First-principles data

| Crystal | Symmetry | Case | Method | Result | measured |
|---|---|---|---|---|---|
| FeCo5B2 | P21 | - | PBEsol+DMFT | Sommerfeld coefficient 88.56 mJ/(mol K²) | - |
| tetragonal Ca1 Cu2 Ge2 | I4/mmm | - | r2SCAN | energy above the convex hull 0.0 meV per atom; cohesive energy 3.94 eV atom⁻¹; DOS(E_F) 0.30 per eV per atom; unrenormalized Sommerfeld coefficient γ_0 3.50 mJ/(mol K²); calculated density 6.02 g/cm³ | - |
| triclinic Cl6 Cu2 Na2 Tl1 | P-1 | - | r2SCAN+rVV10 | energy above the convex hull 73 meV per atom; cohesive energy 3.16 eV atom⁻¹; DOS(E_F) 0.46 per eV per atom; unrenormalized Sommerfeld coefficient γ_0 11.9 mJ/(mol K²); calculated density 3.67 g/cm³; formation enthalpy with spin-orbit coupling -1.258 eV atom⁻¹ | - |
| Sr2Mg3In4Al | P-4m2 | - | r2SCAN | energy above the convex hull 46 meV per atom; cohesive energy 2.53 eV atom⁻¹; DOS(E_F) 0.35 per eV per atom; unrenormalized Sommerfeld coefficient γ_0 8.2 mJ/(mol K²); calculated density 4.51 g/cm³ | - |
| hexagonal Co3N | - | ε_biax = -1.5% in the (11-20) plane | PBEsol+DMFT | Sommerfeld coefficient 39.572 mJ/(mol K²) | - |
| cubic Al10 Ta1 | Fd-3m | - | r2SCAN | energy above the convex hull 63 meV per atom; cohesive energy 4.06 eV atom⁻¹; DOS(E_F) 0.37 per eV per atom; unrenormalized Sommerfeld coefficient γ_0 9.6 mJ/(mol K²); calculated density 3.85 g/cm³; formation enthalpy with spin-orbit coupling -0.070 eV atom⁻¹ | - |
| monoclinic Mn2 Te4 Zr1 | C2/m | - | r2SCAN+rVV10 | energy above the convex hull 48 meV per atom; cohesive energy 4.00 eV atom⁻¹; DOS(E_F) 0.06 per eV per atom; unrenormalized Sommerfeld coefficient γ_0 0.91 mJ/(mol K²); calculated density 6.25 g/cm³; formation enthalpy with spin-orbit coupling -0.724 eV atom⁻¹ | - |
| monoclinic Nb2 O6 Sn1 | C2/c | element: Sn | r2SCAN, harmonic | edge wavenumber ratio ν_high/ν_low for the first gap in the r2SCAN lattice vibration spectrum (1 in the absence of a gap) 1; zero-point energy (r2SCAN) 64.4 meV per atom; vib. entropy (298 K, r2SCAN) 186.3 J/(mol K); average vibrational frequency of Sn (r2SCAN) 114 cm^-1; average force constant of the Sn atoms from the r2SCAN meta-GGA 133 N/m; square root of the one-axis MSD of tin atoms at 0 K calculated with the r²SCAN functional 0.0404 angstrom | - |
| tetragonal Ga9 Sc2 Y1 | P4/mmm | - | r2SCAN | energy above the convex hull 21 meV per atom; cohesive energy 3.66 eV atom⁻¹; DOS(E_F) 0.41 per eV per atom; unrenormalized Sommerfeld coefficient γ_0 11.6 mJ/(mol K²); calculated density 6.32 g/cm³ | - |
| trigonal Ga4 In2 O9 | P-3c1 | - | r2SCAN | constant-volume heat capacity at 50 K 33 J/(mol K); constant-volume heat capacity at 100 K 106 J/(mol K); constant-volume heat capacity at 200 K 222 J/(mol K); constant-volume heat capacity at 298 K 285 J/(mol K); constant-volume heat capacity at 600 K 346 J/(mol K); constant-volume heat capacity at 1000 K 364 J/(mol K) | - |
| α-Al2O3 | R-3c | - | first-order quasi-harmonic phonons in HSE06 (with r2SCAN's k-mesh correction) | average linear thermal expansion coefficient at 300 K (HSE06) 5.6 ppm/K; average linear CTE (300–1000 K, HSE06) 7.6 ppm/K; thermodynamic Grüneisen parameter at 300 K calculated with the HSE06 hybrid functional 1.35; rate of pressure rise with temperature at constant volume (HSE06, 300 K) 4.17 MPa/K; Reuss bound on the bulk modulus at 300 K calculated with the HSE06 hybrid functional 248.4 GPa; HSE06 isobaric heat capacity at 300 K 80.0 J/(mol K) | linear thermal expansion coefficient = 9 10⁻⁶/K (Saphikon fibre), Grüneisen parameter = 1.32 (α, rhombohedral, high-temperature value, thermal expansion), bulk modulus = 253.5 GPa (295 K, Voigt-Reuss-Hill average of measured elastic constants), heat capacity = 79.04 J/(mol K) (α, corundum, 298 K) |
| Sr7Mn4O13 | P21/c | - | harmonic phonons (r2SCAN+U, with PBEsol+U's Born charges) | r2SCAN+U vibrational entropy S_vib at 298 K 557 J/(mol K); harmonic lattice specific heat at T = 298 K at the r²SCAN+U level 492 J/(mol K); minimum phonon frequency over cell-doubling q-points calculated with r2SCAN+U (negative values indicate imaginary modes) 46 cm^-1; upper limit over lower limit of the lowest-frequency gap in the r2SCAN+U phonon spectrum (set to 1 without a gap) 1.04; highest Γ-point phonon frequency without LO-TO splitting (r2SCAN+U) 754 cm^-1; wavenumber of the largest imaginary mode at the r²SCAN+U level (written as negative, 0 if absent) 0 cm^-1 | - |
| rhombohedral Au2 Ba2 Zn15 | R-3m | - | r2SCAN | energy above the convex hull 101 meV per atom; cohesive energy 1.94 eV atom⁻¹; DOS(E_F) 0.40 per eV per atom; unrenormalized Sommerfeld coefficient γ_0 17.9 mJ/(mol K²); calculated density 8.11 g/cm³; formation enthalpy with spin-orbit coupling -0.208 eV atom⁻¹ | - |
| rhombohedral K1 Pd1 Sb2 | R3m | - | r2SCAN+rVV10 | energy above the convex hull 51 meV per atom; cohesive energy 3.19 eV atom⁻¹; DOS(E_F) 0.27 per eV per atom; unrenormalized Sommerfeld coefficient γ_0 2.56 mJ/(mol K²); calculated density 5.64 g/cm³; formation enthalpy with spin-orbit coupling -0.450 eV atom⁻¹ | - |
| TaSiC2 | P63mc | - | PET-OMAD-S (machine-learned potential) | lowest optical phonon frequency at Γ (imaginary shown as negative) 61.72 cm^-1; orientation-averaged linear thermal expansion coefficient α_L(300 K) 1.866 ppm/K; Grüneisen coefficient at a temperature of 300 K 0.485; C_p(300 K) 67.88 J/(mol K); entropy at 298.15 K 65.12 J/(mol K) | - |
| tetragonal Ag1 Al3 Ti4 | I4/mmm | - | PBEsol+DMFT | Sommerfeld coefficient 22.408 mJ/(mol K²) | - |